HSE06 gives MgZnSSe (space group R3m) a calculated minimum direct band gap of 3.046 eV. r²SCAN predicts that Cs5RbF6 (space group C2/m) has a hole mass 4° off [10−1] of 1.9 mₑ, an effective mass of holes in the b direction of 3.4 mₑ and a hole mass 4° off [101] of 3.5 mₑ. r2SCAN+SOC predicts that La2CuSi (space group Amm2) has a density of states within about 0.2 eV of the Fermi energy of 0.928 states/eV per atom and an avg. Fermi velocity vF of 2.474 10⁵ m/s. r2SCAN+rVV10 gives Na3ScBr6 (space group P-31c) a splitting of the top two valence bands of 0.00 eV. r2SCAN+rVV10 predicts that CsNaS (space group P4/nmm) has an average volume per atom of 29.5 A^3/atom. Measurements on it find a volume of 30.43 Å³/atom (diffraction). r2SCAN+rVV10 predicts that NbPo2 (space group R3m) has a principal component of the electric field gradient at the niobium site of -7.64 ×10²¹ V/m², an asymmetry parameter η of the Nb EFG tensor of 0.00, a Nb NQCC (absolute value) of 59.1 MHz and a highest nuclear quadrupole resonance frequency of niobium of 9.85 MHz. r²SCAN predicts that the (10-10) surface of Zn2SeS (space group P3m1) (ending in ZnSe over ZnS and, on the other side, ending in ZnS over ZnSe) has an average surface energy of 0.41 J/m2 and a mean direction-averaged surface stress (tensile positive) of 0.2 N/m. r2SCAN+rVV10 gives NbON (space group Pbca) an enthalpy of formation of -2.05 eV atom⁻¹. r2SCAN+rVV10 gives Al(001)/YF3(001) an equilibrium interface separation deq of 2.07 Å. r²SCAN gives Cs2SnF6 (space group P-3m1) an average vibrational frequency of the cesium atoms of 63 cm^-1, an average vibrational frequency of the tin atoms of 214 cm^-1 and an average vibrational frequency of the fluorine atoms of 270 cm^-1. r2SCAN+U predicts that MnO(SeO4) (space group C2/c) (temperature: 300 K) has a phonon frequency below which 50% of the heat is carried of 76 cm^-1 and a phonon frequency below which 90% of the heat is carried of 296 cm^-1. HSE06 predicts that C12H22O2 (space group P21) has a calculated Eg of 5.99 eV. r²SCAN predicts that soluble anhydrite (CaSO4) (space group P6222) has an electron Fröhlich coupling constant of 3.31, a polaron binding energy for electrons of 202 meV, an electron-polaron mass m_pol of 1.3 mₑ, a hole Fröhlich parameter αh of 8.14 and an averaged LO-phonon energy ELO of 58 meV. r²SCAN gives Ti2Pd9Zn (space group P4/mmm) a λ at the reflectance dip of 510 nm and a reflectivity at the dip of 59 %. PBEsol predicts that Bi3Rh3O11 (space group Pn-3) (remark: the magnetic order is undecided) has a maximum local magnetic moment of 0.16 μB, a μ_0M_s of 0.06 T, an absolute value of the spin polarization at EF of 46 % and a ferromagnetic stabilization energy relative to the lowest competing magnetic order of 0.0 meV per magnetic atom. r2SCAN+rVV10 predicts that KIn2PuI6 (space group R3) has an energy above the hull (EAH) of 61 meV per atom, a crystal binding energy relative to isolated atoms of 2.93 eV atom⁻¹, a density of 4.66 g/cm3 and a formation energy per atom including spin-orbit coupling of -1.039 eV atom⁻¹. r²SCAN predicts that Na3Ca2TcO6 (space group C2/m) has a hole effective density of states (Nv) at 300 K of 4.8e+20 per cm³, a spacing between the uppermost valence band and the next one of like spin of 0.03 eV and a ΔE to VB top of opposite spin of 1.62 eV. r²SCAN gives Au at the Cu position (AuCu) in stannite Cu2ZnSnSe4 (1 in every 8 substituted) a substitution energy E_sub of 0.84 eV. PBEsol0 predicts that KIrSe2 (space group P-3m1) has an average volume per atom of 22.4 A^3/atom. r2SCAN+rVV10 shifted to the HSE06 gap gives C14H12BrClOS (space group P1) an index of refraction at 589 nm along a principal axis tilted 59° from a of 1.79, a n (λ = 589 nm, E at 31° to b) of 1.82 and a RI at 589 nm (20° from the c axis) of 1.93. r2SCAN+rVV10 with HSE06 band edges predicts that a H interstitial (H_i) in ordered Mg0.2Cd0.8Te (space group R3m) (optimal growth conditions for forming the defect) has an E_form (EF at midgap) of 1.92 eV. r²SCAN predicts that Sc8ZnC4 (space group C2/m) has a minimum Sc–C interatomic distance of 2.25 Å and a minimum Sc–Zn interatomic distance of 3.23 Å. r2SCAN+rVV10 predicts that the hexagonal LiO(0001)/tetragonal Ba2CaWO6(101) interface has an interfacial work of separation of 1.78 J/m2, a minimum interfacial distance of 1.80 Å and a potential step due to the interface dipole of -0.479 eV. r2SCAN+U gives Ca2NbMoO6 (space group P21/c) (temperature: 600 K) a phonon frequency below which 50% of the heat is carried of 78 cm^-1 and a phonon frequency below which 90% of the heat is carried of 257 cm^-1.